HSE06 hybrid DFT predicts that Mn3FeO8 (R-3m) has a calculated smallest direct band-gap energy E_g,dir of 3.08 eV.

HSE06 hybrid DFT predicts that C7H5ClN4 (P-1) has a calculated smallest direct band-gap energy E_g,dir of 4.12 eV and a calculated SOC-corrected band gap of 3.95 eV.

HSE06 hybrid DFT predicts that NiLi2Na2TeO6 (C2, no. 5) has a calculated smallest direct band-gap energy E_g,dir of 4.27 eV and a calculated SOC-corrected band gap of 4.22 eV.

revPBE gives beryllium sulfate (I-4, no. 82) a calculated smallest direct band-gap energy E_g,dir of 6.99 eV.

r2SCAN meta-GGA predicts that BaSb2Xe5F22 (Fmmm, no. 69) has a calculated smallest direct band-gap energy E_g,dir of 3.63 eV and a calculated SOC-corrected band gap of 3.32 eV.

HSE06 hybrid DFT predicts that molybdenum disulfide (P-6m2, no. 187) has a calculated smallest direct band-gap energy E_g,dir of 2.10 eV and a calculated SOC-corrected band gap of 1.53 eV.

HSE06 hybrid DFT gives PdN2F3 (C2/m) a calculated smallest direct band-gap energy E_g,dir of 2.65 eV.

HSE06 hybrid DFT predicts that the titanium tin oxide TiSn2O4 (P4_2/mbc, no. 135) has a calculated smallest direct band-gap energy E_g,dir of 1.95 eV. Measurements on it find a band gap of 1.5 eV (powder, surface photovoltage spectroscopy).